Calculated properties

Within HSE06 with spin–orbit coupling, valence-band holes in Ag2SnTe2S (Cmc21) is found to have a S at carrier concentration 1e+18 cm⁻³ and T = 900 K of -161 μV/K, a S at carrier concentration 1e+19 cm⁻³ and T = 900 K of 310 μV/K, a S at carrier concentration 1e+20 cm⁻³ and T = 900 K of 295 μV/K and a S at carrier concentration 1e+21 cm⁻³ and T = 900 K of 109 μV/K.
Within r²SCAN, Y3Ag3Zn8 (Immm) is found to have an unscreened free-carrier plasma energy ħω_p of 3.88 eV, a lowest unscreened intraband plasma energy over electric-field directions of 3.13 eV, a position of the lowest plasmon resonance of 11.95 eV, a −Re(ε)/Im(ε) at a wavelength of 633 nm of 0.70, a solar absorptance at zero transmittance of 32 % and a luminous transmittance of a 10 nm thick film of 28 %.
Within HSE06 with spin–orbit coupling, holes in TlYS2 (R-3m) is found to have a S at carrier concentration 1e+18 cm⁻³ and T = 900 K of 514 μV/K, a S at carrier concentration 1e+19 cm⁻³ and T = 900 K of 319 μV/K and a S at carrier concentration 1e+20 cm⁻³ and T = 900 K of 144 μV/K.
BaLaFe2O6 (Fm-3m) was studied in HSE06, where its largest magnitude of the magnetisation integrated over one Fe-centred atomic sphere equals 3.78 μB and its largest magnitude of the magnetisation integrated over one O-centred atomic sphere equals 0.12 μB.
Within r2SCAN+U, LaAgCu2F8 (I-4) is found to have a V_zz at the Ag nucleus of 0.88 ×10²¹ V/m², a η_Q(Ag) of 0.00, a V_zz at the La nucleus of -2.47 ×10²¹ V/m², a η_Q(La) of 0.00, an absolute value of the nuclear quadrupole coupling constant of lanthanum of 12.3 MHz and a highest ν_NQR(La) of 2.64 MHz.
Within HSE06 with spin–orbit coupling, n-type conduction in alpha-Na2PtO3 is found to have a S at carrier concentration 1e+18 cm⁻³ and T = 300 K of -618 μV/K, a S at carrier concentration 1e+19 cm⁻³ and T = 300 K of -420 μV/K, a S at carrier concentration 1e+20 cm⁻³ and T = 300 K of -230 μV/K and a S at carrier concentration 1e+21 cm⁻³ and T = 300 K of -83 μV/K.
Within r²SCAN, La2Ir3CuSb4 (P-4m2) is found to have a reflectance at 450 nm of 42 %, a reflectance at 550 nm of 39 %, a reflectance at 633 nm of 40 % and a reflectance at 650 nm of 41 %.
Within GGA-PBEsol, KHfBr2Cl (Cmcm) is found to have a density of states within about 0.4 eV of the Fermi energy of 0.362 states/eV per atom.
1T-NbTe2 (P-3m1) was studied in HISS, where its calculated E_gap equals 0.0 eV. Experiment gives NbTe2 (C2/m) a band gap of 0 eV (a metal, no gap).
Hf3GaC2 (P63/mmc) was studied in r²SCAN, where its highest phonon frequency ω_max equals 663 cm^-1, its arithmetic mean of the phonon frequencies equals 291 cm^-1, its equivalent Debye temperature for the first phonon frequency moment equals 558 K, its maximum phonon gap equals 248 cm^-1, its zero-point energy equals 54.1 meV per atom and its specific heat at constant volume at 298 K equals 0.194 J/(g K).
Within r2SCAN+rVV10 with HSE06 band edges, P-4m2 AlGaAs2(001) [zincblende (100)] on I4/mmm Ba3In2O6(001) is found to have a valence band step from Ba3In2O6 to AlGaAs2 of 1.93 eV and a conduction band step from Ba3In2O6 to AlGaAs2 of 1.56 eV.
Within DD-PBE0, Ca2SnGeSe4 (P2/m) (-1.5% biaxial strain in the (001) plane) is found to have a calculated E_gap of 1.5 eV.
Within PBEsol+DMFT at 600 K with a fixed double counting, Mn3Ga4 (C2/m) is found to have a smaller of the magnetic-ion shares of the valence and conduction band edge states in DMFT, taken as 0 when no gap exists or a wide band sets it of 0.00 % and a DMFT average long-lived local moment per Mn atom of 2.89 μB.
LuCmSe3 (Cmcm) was studied in HSE06, where its calculated E_gap equals 1.2 eV.
MoNi5Cu2 (I4/mmm) was studied in r²SCAN, where its real part of the dielectric constant at a wavelength of 633 nm equals -12 and its imaginary relative permittivity (2nk) at 633 nm equals 37.
SrLuCuS3 (Cmcm) was studied in r²SCAN, where its formation enthalpy equals -1.9 eV/atom.
Within HSE06, CaCrTi(PO4)3 (R3c) is found to have a largest magnitude of the magnetisation integrated over one Cr-centred atomic sphere of 2.42 μB.
Within HSE06, Ho2CCl2 (R-3m) (carriers: electrons, level: amset-hse06, length: 12, thickness: 3, oxide: 0.7, gates: 2, supply: 0.6, off: -8, mobility: 88.2, mass: 0.407, states mass: 2.26) is found to have an electron–polar-phonon scattering rate in the channel of 59.2 per ps.
Ag2O3 (Fdd2) was studied in r²SCAN, where its formation enthalpy equals -0.1 eV/atom. In experiments on it, the formation enthalpy is 33.9 kJ/mol (298 K).
Within r2SCAN+rVV10 shifted to the HSE06 gap, C4H2P2OCl4 (P-421m) is found to have an ordinary-ray index of refraction at a wavelength of 589 nm of 1.85 and a refractive index along the c axis at 589 nm of 1.87.
Within HSE06 with spin–orbit coupling, holes in Mg2AlTaN4 (Pmn21) is found to have a S at carrier concentration 1e+18 cm⁻³ and T = 300 K of 620 μV/K, a S at carrier concentration 1e+19 cm⁻³ and T = 300 K of 424 μV/K, a S at carrier concentration 1e+20 cm⁻³ and T = 300 K of 241 μV/K and a S at carrier concentration 1e+21 cm⁻³ and T = 300 K of 114 μV/K.
Within r²SCAN, Ca2NbO3N (Cmc21) (remark: without LO-TO splitting) is found to have a top zone-centre optical mode of 927 cm^-1.
RbSrTlCl6 (P312) was studied in GGA-PBEsol, where its lowest zone-center optical phonon frequency (negative if imaginary) equals 14.26 cm^-1, its average high-frequency dielectric constant equals 2.766, its n_∞ (orientational average) equals 1.663 and its birefringence (n_e − n_o) equals -0.090.
76.5SnO2-16.7In2O3-6.8Al2O3 glass (mol%) was studied in r2SCAN+rVV10 (remark: a learned potential made the glass), where its harmonic heat capacity at 100 K equals 0.160 J/(g K), its harmonic heat capacity at 150 K equals 0.239 J/(g K), its harmonic heat capacity at 200 K equals 0.302 J/(g K), its harmonic heat capacity at 250 K equals 0.350 J/(g K), its harmonic heat capacity at 300 K equals 0.385 J/(g K) and its harmonic heat capacity at 400 K equals 0.431 J/(g K).